DFT results

ZrNiCuAl (space group No. 164) by PBEsol (remark: without LO-TO splitting) => highest zone-center phonon 343 cm⁻¹
Mg₃Te₂S (space group No. 9), biaxial ε∥ = -1.5%, (001) plane by r2SCAN => lowest optical phonon at the zone centre (negative if imaginary) 45.27 cm⁻¹, mean electronic relative permittivity 4.715, long-wavelength refractive index (mean over directions) 2.171
CsCaNpCl₆ (space group No. 163) by r2SCAN+rVV10 => site moments (Np) 3.68 μB
Hf2Al3 (space group Fdd2) by r2SCAN => magnetic moment 0.00 μB per atom
In4Sn3 (space group P21/m) by r2SCAN => plasma frequency 6.89 eV, rms Fermi velocity 10.1 ×10⁵ m/s, resistivity times mean free path 11.3 ×10⁻¹⁶ Ω m², lowest plasma frequency 6.23 eV, highest plasma frequency 7.77 eV, resistivity times mean free path along best axis 9.11 ×10⁻¹⁶ Ω m²
TmZn (space group No. 221) by r2SCAN => unscreened plasma energy of free electrons 4.84 eV, lowest plasmon 13.34 eV, sunlight absorbed by an opaque piece 46 %, daylight through a 10 nm film 25 %, mean interband ε2 from 800 to 2500 nm 13
Hg₂Be₃S₅ (space group No. 160) by r2SCAN+D4 => electron effective mass 0.23 electron masses
IrCoCu₂Al₆ (space group No. 156) by MACE-MPA-0 (machine-learned potential) => lowest optical phonon at the zone centre (negative if imaginary) 84.49 cm⁻¹
ytterbium trialuminide (YbAl₃) (space group No. 194) by r2SCAN => density 5.47 g/cm³, energy above competing phases 25 meV/atom, cohesive energy 3.56 eV/atom, states at Fermi level 0.46 per eV per atom; vs measured: YbAl3 (Pm-3m): density 5.683 g/cm³ (X-ray density)
Hf₂RhAu₃ (space group No. 99) by r2SCAN => lattice constant a 3.497 Å, lattice constant c 8.682 Å, density 16.44 g/cm³, mean distance to the nearest neighbour 2.816 Å, mean distance from Hf to its 10 nearest neighbours 2.866 Å
PrSbO4 (space group P21/c), at 300 K by r2SCAN => lattice thermal conductivity within one 100 nm grain (a) 1.8 W/(m K), lattice thermal conductivity within one 100 nm grain (b) 3.0 W/(m K), lattice thermal conductivity within one 100 nm grain (c) 3.2 W/(m K)
ordered Rb₀.₅Li₀.₅PuS₂ (space group No. 63) by r2SCAN shifted to the HSE06 gap => refractive index at 589 nm (along a) 2.58, refractive index at 589 nm (along b) 2.37, refractive index at 589 nm (along c) 2.47
La3Gd5O12 (space group I212121) by r2SCAN and HSE06 => highest polar longitudinal frequency 583 cm-1
B33 ZrNi (space group Cmcm) by rVV10 => volume 17.1 Å³ per atom; vs measured: volume 16.65 Å³/atom (diffraction)
HfTiNS (space group No. 160) by r2SCAN+rVV10 => formation energy -1.78 eV per atom
Ga₂Ti₂O₇ (space group No. 14) by HSE06 => least vertical distance from the electrons' band to the next, near its edge, in HSE06, up to 5 eV 0.04 eV
Hg2CdSeTe2 (space group Cm) by PBEsol => shear modulus (Hill average) 14.12 GPa, Young's modulus (Hill average) 38.31 GPa, Poisson's ratio (Hill average) 0.356, longitudinal speed of sound in a polycrystal 2.955 km/s, transverse speed of sound in a polycrystal 1.396 km/s, elastic Debye temperature 146.7 K
Ba₂CuCr₂F₁₄ (space group No. 15) by r2SCAN+U => magnetic moment 0.16 μB per atom
TaCoIrZn (space group No. 216) by r2SCAN => magnetic moment 0.00 μB per atom
tetraindium tritelluride (In₄Te₃) (space group No. 58) by strained cells' levels (r2SCAN, without spin-orbit coupling) => holes' deformation potential 2.6 eV
C₁₆H₂₀MnN₆O₈ (space group No. 2) by r2SCAN + SOC => spin magnetisation 0.13 T
SrSc2Ir9 (space group R-3m) by r2SCAN => interband ε2 (3 eV) 17, interband ε2 (5 eV) 6.9
Mg₆TiO₈ (space group No. 225), under uniaxial strain of +1.5% in the [001] direction by LDA+U => computed smallest direct gap 4.247 eV
Mg₂SiSeS₃ (space group No. 1) by PET-OMAD-S (machine-learned potential) => lowest optical phonon at the zone centre (negative if imaginary) 95.82 cm⁻¹